First-principles data

- CaY2Mg in P4/mmm: r2SCAN meta-GGA unscreened Drude ħω_p 2.04 eV, smallest eigenvalue of the unscreened plasma frequency tensor 1.92 eV, lowest plasmon energy 10.48 eV, plasmonic quality factor −ε1/ε2 at 633 nm 0.49, solar absorptance of an opaque sample 40 %, fraction of daylight transmitted by a 10-nm-thick film 36 %
- Ag3HfNaTe4 in P-43m, No. 215: r2SCAN meta-GGA crystal density 5.85 g/cm³, decomposition energy (negative if stable) 8 meV/atom, E_coh 3.37 eV/atom
- Ni8FeS8 in Fm-3m: r2SCAN meta-GGA PDOS(EF) of nickel 3d orbitals per eV per atom of Ni 0.81, PDOS(EF) of iron 3d orbitals per eV per atom of Fe 0.68, PDOS(EF) of sulfur 3p orbitals per eV per atom of S 0.45
- AlSbSe4 in C2/m, at 600 K: r2SCAN+rVV10 (remark: metallic, and in good metals electrons carry most of the heat; the lattice part leaves out scattering by electrons, so may be too high) a-axis lattice thermal conductivity of a single 100 nm grain 0.44 W/(m·K), lattice thermal conductivity along the b axis within a single 100 nm grain 3.7 W/(m·K), grain-interior phonon thermal conductivity parallel to c at 100 nm grain size 3.0 W/(m·K)
- Rh2MnAl in Fm-3m: r2SCAN meta-GGA NN Rh–Al separation 2.60 Å, NN Rh–Mn separation 2.60 Å
- CaPd3Sb2 in C2/m, No. 12: r2SCAN meta-GGA mean atomic volume 20.2 Å3/atom
- Sr1.5Ba0.5Ti6O13 in C2/m, No. 12, random solid solution: r2SCAN+U mixing enthalpy ΔH_mix 0.4 meV/atom, regular-solution interaction parameter 0.020 eV per shared site, net magnetic spin moment μ_spin 0.00 μ_B/atom, crystal density 4.40 g/cm³, volume in excess of the Vegard's law prediction 0.0 %
- AlBi2BrS4 in C2/m, No. 12: r2SCAN+D4 modulus of elasticity in shear 23 GPa, modulus of elasticity 56 GPa
- Al3RuTiW in Amm2, No. 38: DFT (PBEsol) density of states within about 0.2 eV of the Fermi energy 0.506 states/eV per atom, Hill-averaged shear modulus GH 76.99 GPa, Hill-averaged Young's modulus 201.2 GPa, direction-averaged Drude plasma frequency 2.592 eV, direction-averaged ρλ 21.90 10⁻¹⁶ Ω m², ν (Hill average) 0.306
- InNi2Tb2 in P4/mbm, No. 127: r2SCAN meta-GGA unscreened Drude ħω_p 3.88 eV, smallest eigenvalue of the unscreened plasma frequency tensor 3.56 eV, lowest plasmon energy 13.55 eV, plasmonic quality factor −ε1/ε2 at 633 nm 0.23, solar absorptance of an opaque sample 38 %, fraction of daylight transmitted by a 10-nm-thick film 25 %
- AcAlH8Na2 in P2/m, No. 10: r2SCAN shifted to the HSE06 gap n∞ 1.99, electronic dielectric constant 3.94, refractive index at 589 nm 2.07, birefringence in the long-wavelength limit 0.091, birefringence Δn at 589 nm 0.106, direct absorption onset at α = 1 μm⁻¹ 3.82 eV
- amorphous Ge22Se55Te23: r2SCAN+rVV10 (remark: a learned potential made the glass) static dielectric constant 14.3
- Sc3Ru3AlGe2 in P-62m: r2SCAN meta-GGA mean atomic volume 16.0 Å3/atom
- CrN2Sr in P2_1/c, No. 14: r2SCAN shifted to the HSE06 gap theoretical absorption onset energy minus bandgap 0.08 eV, direct absorption onset at α = 10 μm⁻¹ 1.37 eV, ideal solar conversion efficiency of a 0.5 micron thick PV cell without phonon-assisted absorption 30.6 %
- BiIn2O8Sb in Immm, No. 71: MACE-MPA-0 (machine-learned potential) E_f -1.48 eV/atom
- Cd0.75Mg0.25Se in P63mc, random alloy: r2SCAN+rVV10 mixing enthalpy ΔH_mix 2.0 meV/atom, regular-solution interaction parameter 0.022 eV per shared site, crystal density 5.06 g/cm³, volume in excess of the Vegard's law prediction -0.1 %
- glauberite CaNa2O8S2: r2SCAN meta-GGA frequency of the highest phonon mode 1222 cm-1, frequency of the uppermost LO branch as q → 0 1221 cm-1, average phonon frequency ⟨ω⟩ 455 cm-1, Debye temperature from the mean phonon frequency 873 K, largest phonon DOS gap 342 cm-1, ZPVE 84.6 meV/atom
- Bi2O5Tc in P4/ncc, No. 130: r2SCAN+rVV10 maximum local magnetic moment 1.25 μB, saturation magnetization 0.00 T, energy of the lowest non-ferromagnetic order relative to the ferromagnetic state -358 meV per magnetic atom
- LaNbO4 in P2/c, No. 13: r2SCAN meta-GGA modulus of elasticity in shear 56.8 GPa, modulus of elasticity 151 GPa, lateral contraction ratio ν 0.33, crystal density 5.94 g/cm³, bulk modulus of elasticity 140 GPa, A^U 0.32 [observed: LaNbO4 (C2/c): bulk modulus 111 GPa (high-pressure study to 3.3 GPa); LaNbO4 (monoclinic, C2/c): density 5.906 g/cm³ (powder, X-ray density, XRD unit cell)]
- CuGe2Sb3 in Cc, No. 9, pressurized to 1 GPa: DFT (PBEsol) density of states within about 0.4 eV of the Fermi energy 0.170 states/eV per atom
- AlCoTa in P-62m, No. 189: SevenNet-l3i5 (machine-learned potential) E_f -0.47 eV/atom
- C22H26CuF6N6O2Si in P-1, No. 2: r2SCAN+rVV10 NN H–O separation 0.98 Å, NN N–H separation 1.02 Å, NN H–C separation 1.08 Å, NN N–C separation 1.34 Å, NN Si–F separation 1.68 Å, NN N–Cu separation 1.99 Å
- Cr7Ho8NO32 in I222, No. 23: HSEsol (remark: 4f moments left out; the magnetic order is undecided) maximum local magnetic moment 0.76 μB, saturation magnetization 0.14 T, energy of the lowest non-ferromagnetic order relative to the ferromagnetic state 1 meV per magnetic atom
- Li2NbS4Tl in I-42m, No. 121: r2SCAN meta-GGA energy above the hull (EAH) 31 meV/atom, E_coh 4.07 eV/atom, crystal density 3.82 g/cm³, formation energy with SOC -1.116 eV/atom